{"compound": "Ba3Pt7In2", "space_group": "R-3m", "method": "r2SCAN", "states at Fermi level with spin-orbit coupling [per eV per atom]": 0.45}
{"compound": "LaRuGa", "space_group": "Pnma", "method": "r2SCAN", "width of hyperbolic range [eV]": 0.00, "mean interband ε2 from 800 to 2500 nm": 47}
{"compound": "melt-quenched amorphous Al–O (40 at.% Al and 60 at.% O)", "system": "interstitial Al (Al_i), averaged over sites, Fermi level at the valence band maximum, referenced to fcc Al", "method": "r2SCAN", "remark": "the same calculation in HSE06 failed its lab check; a learned potential made the glass", "formation energy (charge +3) [eV]": -6.21, "formation energy (charge +2) [eV]": -3.39, "formation energy (charge +1) [eV]": -0.80}
{"compound": "Zr2Zn2Al", "space_group": "P4/mbm", "method": "r2SCAN", "shear modulus [GPa]": 63, "Young's modulus [GPa]": 161}
{"compound": "Ca4Ga3Sn", "space_group": "Pmm2", "method": "r2SCAN", "interband ε2 (3 eV)": 10, "interband ε2 (5 eV)": 6.2}
{"compound": "MgSb2O4", "space_group": "P42/mbc", "method": "r2SCAN", "electron density of states mass [m_e]": 1.9, "effective density of conduction states at 300 K [per cm³]": 6.5e+19, "distance to the next conduction band [eV]": 0.14, "hole mass [m_e]": 2.2, "hole density of states mass [m_e]": 4.6, "effective density of valence states at 300 K [per cm³]": 2.4e+20}
{"compound": "Ba4CaCu2V4F28", "space_group": "C2", "method": "r2SCAN+U shifted to the HSE06 gap", "calculated onset above band gap [eV]": 0.01, "onset of direct absorption at 10 per μm [eV]": 2.71, "direct absorption at 589 nm [per μm]": 1.0, "efficiency of an ideal solar cell 0.5 μm thick by direct absorption [%]": 9.6}
{"compound": "Ag2SeO4(001) [Fddd] deposited on Ba2BiSbO6(10-11) [R-3]", "method": "r2SCAN+rVV10 with HSE06 band edges", "valence offset (film less substrate) [eV]": -0.81, "conduction offset (film less substrate) [eV]": -1.48}
{"compound": "Cu2InSn", "space_group": "Pmm2", "method": "r2SCAN", "permittivity at 633 nm (ε1)": -19, "permittivity at 633 nm (ε2)": 20}
{"compound": "LiMoOsAl", "space_group": "F-43m", "system": "(001) biaxial strain, ε = +2.4%", "method": "r2SCAN", "density [g/cm³]": 9.434, "mean distance to the nearest neighbour [Å]": 2.636, "shortest distance from Li to its first shell of neighbours [Å]": 2.636, "longest distance from Li to its first shell of neighbours [Å]": 2.636, "strain normal to the (001) plane [%]": -2.401}
{"compound": "Y5Te4S", "space_group": "I4/mmm", "method": "r2SCAN+rVV10", "interband ε2 (0.5 eV)": 21, "interband ε2 (0.75 eV)": 15, "interband ε2 (1 eV)": 15, "interband ε2 (1.25 eV)": 12, "interband ε2 (1.5 eV)": 11, "interband ε2 (2 eV)": 6.5}
{"compound": "NaGaO2", "space_group": "I-42d", "system": "-3% biaxial strain in the (100) plane", "method": "PET-OMat-S (machine-learned potential)", "volume [Å³/atom]": 13.0, "lab value": "unstrained NaGaO2 (Pna21): volume 13.12 Å³/atom (diffraction)"}
{"compound": "ScGaCu2O4", "space_group": "P-6m2", "system": "superlattice, 2/2 stacking", "method": "PBEsol", "mean electronic relative permittivity": 6.050, "mean lattice thermal conductivity at 300 K [W/(m K)]": 10.60, "lattice thermal conductivity across the c axis at 300 K [W/(m K)]": 9.180, "lattice thermal conductivity along the c axis at 300 K [W/(m K)]": 13.45, "mean lattice thermal conductivity at 300 K with a single isotope of each element [W/(m K)]": 10.69, "long-wavelength refractive index (mean over directions)": 2.460}
{"compound": "Cm AlGa3N4(010) [wurtzite (11-20)] on R-3m Bi2GeTe4(0001)", "method": "r2SCAN+rVV10", "work of separation [J/m²]": 0.44, "shortest distance across [Å]": 2.88, "interface dipole [eV]": 0.62}
{"compound": "Tl2Y2PaSe6", "space_group": "C2/m", "method": "r2SCAN+rVV10", "field gradient Vzz (Tl) [×10²¹ V/m²]": -6.03, "field gradient's asymmetry (Tl)": 0.08, "field gradient Vzz (Y) [×10²¹ V/m²]": 1.33, "field gradient's asymmetry (Y)": 0.30}
{"compound": "InScN2", "space_group": "P-6m2", "method": "r2SCAN", "volume [Å³/atom]": 14.1}